First-principles data

Formula & Symmetry & Case & Functional & Remark & Result & measured \\
\hline
ordered Ta0.5Nb0.5O2I & Pm & - & DFT-HSE06 & - & theoretical E_gap 1.39 eV & - \\
Ta2Se & P4/nmm & - & DFT-r2SCAN & - & hyperbolic bandwidth 0.00 eV; metric chroma (C*) 6; lightness in CIE L*a*b* colour space 73; CIE a* 4; CIELAB b* 4; plasma energy (minimum over polarisation directions) 1.71 eV & - \\
vacancy-ordered double perovskite Rb2TiCl6 & - & - & HSEsol & - & magnetic moment 0.00 μB/atom & - \\
ordered Sn0.25Si0.75 & P-4m2 & - & DFT-PBEsol & - & bulk elastic modulus 76 GPa & - \\
ordered TaSe1.5S1.5 & P21/m & - & vdW-DF3-opt2 & - & formation energy -0.79 eV/atom & - \\
Cs3Cu2AuSb2 & C2/m & - & DFT-r2SCAN & - & magnetic moment 0.00 μB/atom & - \\
full-Heusler LiRhGa2 & - & - & DFT (LDA) & without LO-TO splitting & top zone-centre optical mode 400 cm-1 & - \\
Cd3O2Cl2 & P21/c & - & DFT-r2SCAN & - & crystal density 5.64 g/cm^3; decomposition energy (negative if stable) -5 meV atom⁻¹; atomization energy per atom 2.95 eV/atom & - \\
ZrNbC2 & P63/mmc & - & PBEsol with the coupling to phonons & - & electronic heat capacity coefficient γ_el 13.05 mJ/(mol K²) & - \\
VOF & P21/c & - & DFT-r2SCAN & - & theoretical smallest direct gap 1.71 eV & - \\
MgHgCd & P4mm & wavelength: 300, thickness: 10 & DFT-PBEsol & - & CIELAB b* 0.00; metric chroma (C*) 1; flat-surface solar absorptance 13 %; daylight transmittance at a film thickness of 10 nm 18 %; hyperbolic bandwidth 0.00 eV; reflectance contrast between polarisations at 300 nm 7 points & - \\
TaW2Mo2N5 & P-6m2 & neutral Mo vacancy, 40-atom cell & optB86b-vdW & - & D(E) averaged from about 0.4 eV below to about 0.4 eV above E_F 0.444 states/eV per atom & - \\
A-type La2O3 & - & under uniaxial strain of +0.5% in the [11-20] direction & PET-MAD-S 1.6 (machine-learned potential) & - & atomic volume 16.3 Å³/atom & unstrained La2O3 (Ia-3): volume = 18.62 Å³/atom (diffraction) \\
RbReO4 & I41/amd & - & DFT-r2SCAN & - & crystal density 4.31 g/cm^3; decomposition energy (negative if stable) 30 meV atom⁻¹; atomization energy per atom 5.30 eV/atom & RbReO4 (H0_4, I41/a): density = 4.99 g/cm³ \\
TlAgTe & Pnma & - & DFT-HSE06 & - & theoretical E_gap 1.11 eV & - \\
CuZn2GaSe4 & P2221 & - & r²SCANh & - & magnetic moment 0.00 μB/atom & - \\